{"formula": "NaC5P2O11N2H17 (P-1, Z = 2, 193 K, diffraction)", "source": "experimental", "volume of the conventional unit cell [Å³]": 682.6}
{"formula": "C4H4FO2 (P-1, 22 atoms per cell, 301 K, diffraction)", "source": "experimental", "volume of the conventional unit cell [Å³]": 218.1}
{"formula": "NaClO3 (P213, 20 atoms per cell, 298 K)", "source": "experimental", "volume of the conventional unit cell [Å³]": 283.3}
{"formula": "W5Si3 (W5Si3 type, I4/mcm, Z = 4)", "source": "experimental", "volume of the conventional unit cell [Å³]": 462.3}
{"formula": "ThCr2Ge2 (ThCr2Si2 type, I4/mmm, Z = 2)", "source": "experimental", "volume of the conventional unit cell [Å³]": 182.9}
{"formula": "TbAgGe (P-62m, Z = 3, diffraction)", "source": "experimental", "volume of the conventional unit cell [Å³]": 181.1}
{"formula": "LiZnN (antifluorite type, F-43m, 12 atoms per cell)", "source": "experimental", "volume of the conventional unit cell [Å³]": 116.2}
{"formula": "Cs2O (anti-CdCl2 type, R-3m, hexagonal axes, 9 atoms per cell, single crystal, single-crystal X-ray diffraction)", "source": "experimental", "volume of the conventional unit cell [Å³]": 297.9}
{"formula": "Cs2PbI2Cl2 (K2NiF4 type, I4/mmm, Z = 2, single crystal, 293 K, single-crystal XRD)", "source": "experimental", "volume of the conventional unit cell [Å³]": 600.2}
{"formula": "C12H20Cl8N2Ni3O2 (P-1, 47 atoms per cell, diffraction)", "source": "experimental", "volume of the conventional unit cell [Å³]": 575.6}
{"formula": "SmF3 (Pnma, Z = 4, 293 K, X-ray diffraction)", "source": "experimental", "volume of the conventional unit cell [Å³]": 207.7}
{"formula": "BaAg2Ge2 (I4/mmm, 10 atoms per cell, diffraction)", "source": "experimental", "volume of the conventional unit cell [Å³]": 224.2}